First-principles data

Compound; Symmetry; Case; Functional; Cell volume per atom [Å^3/atom]; measured
SrC2 (strontium acetylide); C2/m; -; r2SCAN+rVV10; 18.8; SrC2 (I4/mmm): volume = 19.09 Å³/atom (diffraction)
Pt5Al2Ge; Pbam; -; r2SCAN; 14.8; -
Na7BiO6; C2/m; -; r2SCAN; 13.8; -
Cu4ZnSn; C2/m; -; PBEsol; 13.5; -
Sc15InTa16O64; C2; -; r2SCAN; 11.7; -
C8H18N2O4; C2/m; pressurized to 1.5 GPa; PET-OMat-S+D3(BJ) (machine-learned potential); 7.5; C8H18N2O4 (C2/m) at ambient pressure: volume = 8.38 Å³/atom (298 K, diffraction)
Sc3Si4Bi3; P-62m; -; r2SCAN+rVV10; 22.6; -
VSnSe3Te; Pm; -; rev-vdW-DF2; 24.6; -
ScPd2Al3; P6/mmm; -; PBEsol; 16.4; -
BaCuSn2; Cmcm; -; r2SCAN; 27.6; -
CaYSc2; P4mm; -; r2SCAN; 31.2; -
Y3C2; R-3m; at 0.5 GPa; r2SCAN; 21.3; -